{"compound": "fcc Au", "system": "at 1.5 GPa", "lab value": "Au (Fm-3m) at ambient pressure: band gap = 0 eV (a metal, no gap)", "method": "DFT (PBE)", "theoretical energy gap [eV]": 0.00}
{"compound": "MgGeP₂", "space_group": "P-4m2", "lab value": "MgGeP2 (sphalerite, F-43m): band gap = 2.0 eV", "method": "hybrid DFT (HSE06)", "theoretical energy gap [eV]": 1.03}
{"compound": "NbZr₂CN₂", "space_group": "P3m1", "method": "DFT (PBEsol)", "theoretical energy gap [eV]": 0.00}
{"compound": "BeSO₄", "space_group": "I-4", "system": "+2% (001) biaxial strain", "method": "HSE06@PBE", "theoretical energy gap [eV]": 8.96}
{"compound": "ordered BeTe₀.₅Se₀.₅", "space_group": "P-4m2", "method": "PBE+D3", "theoretical energy gap [eV]": 3.31}
{"compound": "Pd₃Sc₂Te₃", "space_group": "Imm2", "method": "hybrid DFT (HSE06)", "theoretical energy gap [eV]": 0.75}
{"compound": "PbSrTi₂O₆", "space_group": "P4/mmm", "system": "+4.5% [110]/[001] shear strain", "lab value": "Pb0.5Sr0.5TiO3 (alloy): optical gap = 3.55 eV (film)", "method": "DFT (r2SCAN)", "theoretical energy gap [eV]": 2.20}
{"compound": "ordered Ga₀.₅Al₀.₅N", "space_group": "P3m1", "method": "GW (G₀W₀@LDA)", "theoretical energy gap [eV]": 4.37}
{"compound": "NaTcAs", "space_group": "P4/nmm", "method": "r2SCAN+rVV10", "theoretical energy gap [eV]": 0.00}
{"compound": "Fe₄O₅(OH)₃", "space_group": "P1", "method": "r2SCAN+rVV10", "theoretical energy gap [eV]": 0.58}
{"compound": "RbCrSe2", "space_group": "R3m", "method": "hybrid DFT (HSE06)", "theoretical energy gap [eV]": 1.63}
{"compound": "BaAl₂Te₄", "space_group": "I422", "method": "G0W0 with spin-orbit coupling", "theoretical energy gap [eV]": 2.63}
{"compound": "delta-Pd2Al3", "space_group": "P-3m1", "method": "WC", "theoretical energy gap [eV]": 0.00}
{"compound": "TlReO4", "space_group": "I41/amd", "method": "hybrid DFT (HSE06)", "theoretical energy gap [eV]": 4.31}
{"compound": "Ti6Ru2Os7Ge5", "space_group": "R3m", "method": "DFT (r2SCAN)", "theoretical energy gap [eV]": 0.00}
{"compound": "RbCa₂RhH₈", "space_group": "P-3m1", "method": "hybrid DFT (HSE06)", "theoretical energy gap [eV]": 3.04}
{"compound": "SnWS₂Se₂", "space_group": "P-6m2", "method": "PBE+D3(BJ)", "theoretical energy gap [eV]": 0.00}
{"compound": "RbOH", "space_group": "Cmc2₁", "method": "hybrid DFT (HSE06)", "theoretical energy gap [eV]": 5.46}
{"compound": "ordered Ga₀.₇₅In₀.₂₅P", "space_group": "Cm", "method": "PBE0@PBE", "theoretical energy gap [eV]": 2.33}
{"compound": "Na₂Ti₂Sb₂O", "space_group": "I4/mmm", "system": "+3.6% (110) biaxial strain", "method": "DFT (r2SCAN)", "theoretical energy gap [eV]": 0.00}
{"compound": "ordered Na₀.₅Li₀.₅NbO₃", "space_group": "P-31c", "method": "hybrid DFT (HSE06)", "theoretical energy gap [eV]": 5.56}
{"compound": "GaBrCl", "space_group": "C2/m", "method": "r2SCAN+D4", "theoretical energy gap [eV]": 3.20}
{"compound": "InNbO₄", "space_group": "P2/c", "method": "DFT (PBE)", "theoretical energy gap [eV]": 3.14}
{"compound": "3C-SiC", "space_group": "F-43m", "system": "at 20 GPa", "lab value": "SiC (3C, F-43m) at ambient pressure: band gap = 2.2 eV (298 K)", "method": "HSE06@PBE", "theoretical energy gap [eV]": 2.24}
{"compound": "LaNi₂Si₂", "space_group": "I4/mmm", "method": "DFT (PBE)", "theoretical energy gap [eV]": 0.00}
{"compound": "SrPb₃GeSe₅", "space_group": "R3m", "method": "hybrid DFT (HSE06)", "theoretical energy gap [eV]": 0.96}
{"compound": "CsO", "space_group": "Immm", "system": "+1.2% (001) biaxial strain", "method": "DFT (r2SCAN)", "theoretical energy gap [eV]": 2.09}
{"compound": "Pb3ZrTi2O9", "space_group": "Pm", "system": "+0.8% biaxial strain in the (010) plane", "method": "RPBE", "theoretical energy gap [eV]": 2.25}
{"compound": "rock salt BaSe", "space_group": "Fm-3m", "system": "uniaxial strain ∥ [110]: -0.5%", "lab value": "unstrained BaSe (NaCl type, Fm-3m): band gap = 3.42 eV (single crystal, 2 K, indirect, X conduction band to Γ valence band)", "method": "HSE06@PBE", "theoretical energy gap [eV]": 2.70}
{"compound": "MgGeN₂", "space_group": "R3m", "lab value": "MgGeN2 (Pna21): band gap = 4.28 eV (film, optical transmittance)", "method": "DFT (PBE)", "remark": "doubtful: the gap is so narrow that the bands may be crossed or inverted", "theoretical energy gap [eV]": 0.02}
{"compound": "Rb3CuS2", "space_group": "R-3c", "method": "hybrid DFT (HSE06)", "theoretical energy gap [eV]": 3.12}
{"compound": "Na₃As", "space_group": "P6₃cm", "method": "evGW0", "theoretical energy gap [eV]": 1.22}